Calculated properties

## MgZr(SO4)3 (R-3), pH: 7
a Pourbaix diagram (r²SCAN+rVV10, with tabulated energies of ions and oxides) results
energy above the Pourbaix hull at pH = 7 and E = 1.23 V: 0.21 eV per atom
atomic fraction lost to dissolution or gas evolution at pH 7 and 1.23 V (excluding O and H): 80 %
V(O-containing solid products)/V(parent) at pH 7, E = 1.23 V: 0.1

## NbV3O8 (Cmmm), pH: 7
a Pourbaix diagram (r²SCAN+U, with tabulated energies of ions and oxides) results
energy above the Pourbaix hull at pH = 7 and E = 1.23 V: 0.29 eV per atom
atomic fraction lost to dissolution or gas evolution at pH 7 and 1.23 V (excluding O and H): 75 %